C2NNb4Sn (P-6m2) by r2SCAN meta-GGA → electrons per atom (filled shells, Nb 4d) 3.7, band centre from the Fermi level (filled shells, Nb 4d) -3.60 eV, electrons per atom (filled shells, Sn 5s) 1.4, band centre from the Fermi level (filled shells, Sn 5s) -8.04 eV, electrons per atom (filled shells, Sn 5p) 2.6, band centre from the Fermi level (filled shells, Sn 5p) -3.94 eV
intermetallic Ca5MgGa6 (Immm) by r2SCAN meta-GGA → mean Bader basin volume (Ca) 14.9 Å³, mean Bader basin volume (Mg) 7.0 Å³, mean Bader basin volume (Ga) 32.7 Å³
tin osmium oxide Sn15Os3O14 (Cm) by r2SCAN meta-GGA → volume 17 Å³/atom; vs expt.: volume = 16.86 Å³/atom (293 K, diffraction)
alpha-O3SiSr, (11-1) surface plane, top layer a half-occupied layer of O, then SiO, a half-occupied layer of O and Sr by r2SCAN meta-GGA → surface energy 0.8 J/m2
magnesium cadmium zinc oxide Mg6CdZnO8 (P4/mmm), at 600 K by r2SCAN meta-GGA → lattice thermal conductivity (a) 5.6 W/(m K), lattice thermal conductivity (b) 5.6 W/(m K), lattice thermal conductivity (c) 5.4 W/(m K)
Ne (Im-3m) by HSE06+D3 → computed band gap 14.7 eV; vs expt.: Ne (solid, Fm-3m): band gap = 21.6 eV
MgPdPtGa (F-43m) by r2SCAN meta-GGA → absorption of a small sphere in water (400 to 700 nm) 34 μm²/μm³, absorption of a small sphere in water (700 to 1350 nm) 2.6 μm²/μm³
La2N3Si (Cmce) by r2SCAN meta-GGA → nearest neighbours (Si–N) 1.73 Å, nearest neighbours (La–N) 2.56 Å
half-Heusler AsLiZn (F-43m) by PET-OMat-S+D3(BJ) (machine-learned potential) → volume 17 Å³/atom
intermetallic MoFe4Pt (F-43m) by r2SCAN meta-GGA → net moment 1.4 μB/atom
intermetallic CaCo2Ga (P63/mmc) by r2SCAN meta-GGA → states at the Fermi level per eV per atom of its element (Ca 3d) 0.11, states at the Fermi level per eV per atom of its element (Co 3d) 0.40, states at the Fermi level per eV per atom of its element (Ga 4s) 0.025, states at the Fermi level per eV per atom of its element (Ga 4p) 0.36
intermetallic Ba3Sn4Bi (I4/mcm) by r2SCAN meta-GGA → absorption of a small sphere in water (400 to 700 nm) 16 μm²/μm³, absorption of a small sphere in water (700 to 1350 nm) 5.4 μm²/μm³